Computed values

According to r²SCAN+rVV10, monoclinic Na2S3Ti [C2/m] has a mean atomic volume of 19 Å³ per atom.
According to GGA-PBEsol, zinc-blende CdS [F-43m] ((111) in-plane biaxial strain of +2%) has a mean atomic volume of 25 Å³ per atom. In the lab, unstrained CdS (F-43m) shows a volume of 24.81 Å³/atom (diffraction).